Calculated properties

crystal & space group & system & theory & result & experiment \\
\hline
tetragonal Zn$_3$P$_2$ & - & - & vdW-DF2 & calculated minimum direct energy gap 0.50 eV & band gap = 1.5 eV (300 K, direct) \\
triclinic C$_7$H$_9$FN$_2$O$_2$ & P$\bar{1}$ & - & r2SCAN+rVV10 & calculated minimum direct energy gap 3.54 eV & - \\
orthorhombic ZnBe$_3$Po$_4$ & Pmn2$_1$ & - & HSE06+D3 & calculated minimum direct energy gap 2.09 eV; calculated SOC-corrected band gap 1.13 eV; ρ 7.68 g/cc & - \\
MgSb2H2F14 & Pnma & - & HSE06 & calculated minimum direct energy gap 7.30 eV; calculated SOC-corrected band gap 7.30 eV; calculated smallest same-k valence-to-conduction gap with SOC 7.30 eV & - \\
orthorhombic ScCuSrTeS$_2$ & Cmcm & - & HSE06 & calculated minimum direct energy gap 1.03 eV; calculated SOC-corrected band gap 0.95 eV; calculated smallest same-k valence-to-conduction gap with SOC 0.96 eV & - \\
triclinic NbAg$_2$KBr$_8$ & P$\bar{1}$ & - & HSE06 & calculated minimum direct energy gap 0.94 eV; calculated SOC-corrected band gap 0.93 eV & - \\
In8Al8Se7S9 & P-1 & - & HSE06 & calculated minimum direct energy gap 2.22 eV; calculated SOC-corrected band gap 2.15 eV & - \\
YZr4O9 & P1 & - & HSE06 & calculated minimum direct energy gap 1.02 eV & - \\
triclinic C$_{15}$H$_{14}$N$_4$O$_6$ & P$\bar{1}$ & - & HSE06 & calculated minimum direct energy gap 2.24 eV; calculated SOC-corrected band gap 2.19 eV & - \\
orthorhombic Mg$_2$GeSiN$_4$ & Pmn2$_1$ & - & GW (G0W0 from r2SCAN) & calculated minimum direct energy gap 4.56 eV; Z factor at the valence band edge 0.79; CBM quasiparticle weight Z 0.83; calculated SOC-corrected band gap 4.56 eV; calculated smallest same-k valence-to-conduction gap with SOC 4.56 eV & - \\
rhombohedral TcCaF$_6$ & R$\bar{3}$ & - & HSE06 & calculated minimum direct energy gap 4.54 eV & - \\
orthorhombic PbTlI$_3$ & Cmcm & geometry: r2SCAN-rVV10 & DD-RSH-CAM with spin-orbit coupling & calculated minimum direct energy gap 2.41 eV & band gap = 2.23 eV (powder, 295 K, diffuse reflectance) \\
tetragonal K$_2$RbAsO$_4$ & I$\bar{4}$2m & - & HSE06 & calculated minimum direct energy gap 5.26 eV; calculated SOC-corrected band gap 5.16 eV & - \\
orthorhombic MgSeO$_4$ & Cmcm & - & HSE06 & calculated minimum direct energy gap 5.45 eV; calculated SOC-corrected band gap 5.34 eV & - \\
orthorhombic InBa$_3$P$_3$ & Pnma & - & HSE06 & calculated minimum direct energy gap 1.20 eV; calculated SOC-corrected band gap 1.19 eV & - \\
monoclinic Ga$_2$S$_3$ & Cc & - & HSE06 & calculated minimum direct energy gap 2.93 eV; ρ 3.51 g/cc; E$_{compound}$ − E$_{competing}$ phases -27 meV atom⁻¹ & band gap = 3.2 eV, density = 3.75 g/cm³ \\
TlPO4·H2O & P-1 & - & r2SCAN & calculated minimum direct energy gap 2.55 eV; calculated SOC-corrected band gap 2.44 eV & - \\
triclinic C$_{14}$H$_8$CuF$_4$O$_5$ & P$\bar{1}$ & - & HSE06 & calculated minimum direct energy gap 3.55 eV & - \\
triclinic FeMg$_2$TeO$_6$ & P1 & - & HSE06 & calculated minimum direct energy gap 2.03 eV; calculated SOC-corrected band gap 2.02 eV & - \\
BaGdZn3GaO7 & P63mc & - & HSE06 & calculated minimum direct energy gap 3.88 eV & - \\
monoclinic Ba$_6$Se$_5$S & C2/m & - & HSE06 & calculated minimum direct energy gap 3.06 eV; calculated SOC-corrected band gap 2.70 eV; calculated smallest same-k valence-to-conduction gap with SOC 2.89 eV & - \\
orthorhombic BiY$_3$Se$_6$ & Cmc2$_1$ & - & r2SCAN+rVV10 & calculated minimum direct energy gap 1.38 eV; calculated SOC-corrected band gap 1.07 eV & - \\
palmierite-type Nb$_2$Ba$_3$O$_8$ & R$\bar{3}$m & - & HSE06 & calculated minimum direct energy gap 6.22 eV & - \\
triclinic NiBaB$_2$O$_5$ & P1 & - & r2SCAN+U & calculated minimum direct energy gap 3.19 eV & - \\